Computed values

tetragonal RhPd3Pt2 (space group P4/mmm, #123) by r²SCAN -> V/N 14.9 A^3/atom
trigonal BaFePuO6 (space group P-31c, #163) by r2SCAN+U -> V/N 16.0 A^3/atom
orthorhombic ordered W0.5Mo0.5Pt (space group Cmmm, #65) by BLYP -> V/N 16.2 A^3/atom
TiReC2 (space group P63/mmc) by r²SCAN -> V/N 9.9 A^3/atom
orthorhombic TiCuB (space group Cmcm, #63), -0.75% (001) biaxial strain by MACE-MPA-0 (machine-learned potential) -> V/N 10.8 A^3/atom
orthorhombic HfMn2AsP (space group Pmmn, #59), (2,2) superlattice by PBEsol -> V/N 13.7 A^3/atom
hexagonal HfZr2B6 (space group P6/mmm, #191) by r²SCAN -> V/N 10.2 A^3/atom
tetragonal ordered Cd0.2Zn0.8Te (space group I-4m2, #119) by vdW-DF-cx -> V/N 30.3 A^3/atom
orthorhombic K2PdTeSe (space group Imm2, #44) by vdW-DF3-opt2 -> V/N 29.2 A^3/atom
orthorhombic SrCaPd2Zn (space group Imm2, #44) by HSE06 -> V/N 23.1 A^3/atom
monoclinic Y3Ni4In2 (space group C2/m, #12) by r²SCAN -> V/N 19.3 A^3/atom
MnP-type tungsten phosphide, +3% (001) biaxial strain by PBEsol -> V/N 14.8 A^3/atom; vs measured: unstrained WP (Pnma): volume = 14.39 Å³/atom (diffraction)
monoclinic Mn6Fe3Co2Ni (space group Cm, #8), ordered Cm structure with 67% unlike-atom pairs by r²SCAN -> V/N 10.1 A^3/atom
cubic TaRhCo4 (space group F-43m, #216) by PBEsol -> V/N 11.9 A^3/atom
monoclinic ZnGaAl4 (space group P21/m, #11) by r²SCAN -> V/N 15.9 A^3/atom
Mn3OF5 (space group P-1) by r2SCAN+U -> V/N 12.3 A^3/atom